DFT results

r²SCAN gives B2 RuTi (Pm$\bar{3}$m) (+1% (001) biaxial strain) a volume of 14.6 Å³ per atom. Measurements on unstrained RuTi (Pm-3m) find a volume of 14.47 Å³/atom (diffraction).